Within r²SCAN, As1 C1 Cr2 (P6_3/mmc) is found to have a R at λ = 450 nm of 45 %, a R at λ = 550 nm of 52 %, a R at λ = 633 nm of 57 % and a R at λ = 650 nm of 57 %.
Within r²SCAN, the (101) surface of Hf3GeO8 (I-42m) (ending in O over Hf, from the bulk band edges) is found to have a valence band maximum below the vacuum level of 6.90 eV.
As1 Eu1 I1 O2 (P2_1/m) was studied in r²SCAN, where its mean Bader atomic volume of europium equals 20.1 Å3, its mean Bader atomic volume of arsenic equals 16.0 Å3, its mean Bader atomic volume of oxygen equals 14.3 Å3 and its mean Bader atomic volume of iodine equals 46.4 Å3.
Within r²SCAN+rVV10, P-3m1 ZrSe2(0001) on P-3m1 HfS2(0001) is found to have a separation work of 0.33 J m-2, a minimum interfacial distance of 3.66 Å and an interfacial dipole of 0.07 eV.
C7H16NPSi (P21/m) was studied in r²SCAN+rVV10, where its stiffness coefficient c46 equals -0.3 GPa.
In experiments on Ba2Si3O8 (P21), the volume is 15.67 Å³/atom (diffraction). Ba2Si3O8 (dibarium trisilicate) (P2_1) was studied in r²SCAN, where its atomic volume equals 15.7 Å³/atom.
Within HSE, interstitial Sr in Sr2(NO3)(OH)3 (P-62m) (remark: further charges may be stable) is found to have an E(+2/+1) - E_VBM of 2.34 eV and an E_CBM - E(+2/+1) of 2.40 eV.
the Pt(100)/KMgF3(100) interface was studied in r²SCAN+rVV10 (remark: this method failed a lab check: work of separation), where its separation work equals 0.651 J m-2.
Pt/F-terminated diamond(110) was studied in r²SCAN, where its interface energy per unit area equals -2.84 J m-2.
Within r²SCAN, Zr5NiAs3 (P63/mcm) is found to have a ΔE_f of -1.00 eV atom⁻¹.
Ga1 N2 Zr3 (P6_3/mmc) was studied in r²SCAN, where its absolute value of the nuclear quadrupole coupling constant of nitrogen equals 0.149 MHz and its position of the highest-frequency peak in the nitrogen NQR spectrum equals 0.112 MHz.
As1 Ba1 Cs1 (P-62m) was studied in GGA-PBEsol (remark: without LO-TO splitting), where its maximum zone-center phonon frequency (no LO-TO splitting) equals 149 cm⁻¹.
Within GGA-PBEsol, the O4 Sr2 Zr1 (010) surface (Pbam) (5.1 Å thin film) is found to have a surface EA of 1.46 eV.
hexagonal GaTe (P63/mmc) was studied in derived from AMSET without the carriers' screening of phonons (r²SCAN's bands fitted to HSE06's, with spin-orbit coupling), and from the phonons' Boltzmann equation (r²SCAN+rVV10), where its ZT_max (n-type, T = 600 K, κ_ph scaled from 300 K) equals 0.264.
P3 Rb1 Zn4 (P4/mmm) (for T = 300 K) was studied in r²SCAN, where its intragrain lattice thermal conductivity along a for a grain size of 100 nm equals 2.1 W/m-K, its single-grain lattice thermal conductivity κ_l (b axis, 100 nm grain) equals 2.1 W/m-K and its lattice contribution to the thermal conductivity along c within one grain of size 100 nm equals 0.65 W/m-K.
Fe1 Ga1 Ta6 (Pm-3) was studied in r²SCAN, where its Ta–Ta nearest-neighbor distance equals 2.52 Å, its distance between the nearest tantalum and iron atoms equals 2.85 Å and its distance between the nearest tantalum and gallium atoms equals 2.87 Å.
Within r²SCAN, Gd3 Hg1 In2 Mg3 (P-62m) is found to have a mean Bader atomic volume of gadolinium of 21.8 Å3, a mean Bader atomic volume of magnesium of 8.9 Å3, a mean Bader atomic volume of mercury of 48.7 Å3 and a mean Bader atomic volume of indium of 44.2 Å3.
The (010) surface of RbGdCdSe3 (Cmcm) was studied in r²SCAN+rVV10, where its valence band maximum below the vacuum level equals 3.41 eV.
B6 Ni12 Pr1 (Cmc2_1) was studied in r²SCAN, where its width of the photon-energy range with indefinite permittivity equals 0.00 eV, its C* value in CIELAB colour space equals 7, its perceptual lightness L* equals 79, its a* value equals 0.00, its CIE 1976 colour parameter b* equals 7 and its minimum ħω_p over polarizations equals 1.53 eV.
LaPt4Al6 (P-6m2) was studied in r²SCAN, where its plasma frequency equals 4.70 eV, its Fermi velocity v_F (rms) equals 6.22 ×10⁵ m/s, its bulk resistivity × electron mean free path equals 15.1 ×10⁻¹⁶ Ω m², its plasma frequency along the direction where it is lowest equals 3.82 eV, its max. plasma freq. equals 6.08 eV and its figure of merit ρλ along the optimal transport axis equals 9.69 ×10⁻¹⁶ Ω m².
Within r²SCAN and r²SCAN+rVV10, Al2 Se3 Te1 Zn1 (P1) (remark: signs depend on the cell's orientation) is found to have an ionic contribution to the Pockels coefficient r41 of -0.27 pm/V, an ionic contribution to the Pockels coefficient r52 of -0.27 pm/V, an ionic contribution to the Pockels coefficient r63 of -0.13 pm/V, an ionic contribution to the Pockels coefficient r11 of -0.20 pm/V, an ionic contribution to the Pockels coefficient r53 of -0.18 pm/V and an ionic contribution to the Pockels coefficient r23 of -0.04 pm/V.
Within GGA-PBEsol, alpha-VIr (Cmmm) (+2.4% uniaxial strain along [010]) is found to have a lowest optical-branch frequency at the BZ center (negative for an imaginary mode) of 118.4 cm⁻¹.
amorphous Ti10Te90 oxide was studied in r²SCAN+rVV10 (remark: a learned potential made the glass; this method failed its lab check; its conductivities tend to be low), where its Allen-Feldman thermal conductivity at 300 K equals 0.514 W/m-K and its thermal diffusivity D at T = 300 K equals 0.251 mm²/s.
Within HSE, Al on Mg's site in MgIn2SnAs4 (I-42m) is found to have an E(+1/0) - E_VBM of 0.92 eV and an E_CBM - E(+1/0) of 0.00 eV.